DFT results

Q: What does r2SCAN give for full-Heusler Ni2TiIn?
A: The electron–phonon mass-enhancement parameter λ is 0.66, the share of the total EPC constant due to the three lowest-frequency phonon branches is 62 %, the superconducting transition temperature is 2.4 K, the anisotropic T_c is 2.7 K, the McMillan superconducting critical temperature is 2.7 K and the Tc (Allen-Dynes) is 2.8 K.

Task: estimate the PBEsol+SOC result for AuSb2 in Pa-3.
Answer: electron–phonon mass-enhancement parameter λ 0.45, share of the total EPC constant due to the three lowest-frequency phonon branches 26 %, superconducting transition temperature 0.30 K, anisotropic T_c 0.39 K, McMillan superconducting critical temperature 0.36 K and Tc (Allen-Dynes) 0.36 K
In experiments on AuSb2 (Pa-3), the superconducting temperature is 0.58 K.

Q: What does r2SCAN give for LaPd2Ga3 in No. 191?
A: The electron–phonon mass-enhancement parameter λ is 0.53, the share of the total EPC constant due to the three lowest-frequency phonon branches is 24 %, the superconducting transition temperature is 1.2 K, the anisotropic T_c is 1.6 K, the McMillan superconducting critical temperature is 1.3 K and the Tc (Allen-Dynes) is 1.3 K.

Q: What does r2SCAN give for HoGa3 in No. 221?
A: The electron–phonon mass-enhancement parameter λ is 0.70, the share of the total EPC constant due to the three lowest-frequency phonon branches is 36 %, the superconducting T_c without 4f moments is 3.5 K, the anisotropic superconducting T_c neglecting 4f magnetic moments is 3.7 K, the superconducting transition temperature from the McMillan equation without 4f moments is 3.8 K and the T_c (Allen-Dynes, no 4f moments) is 3.9 K.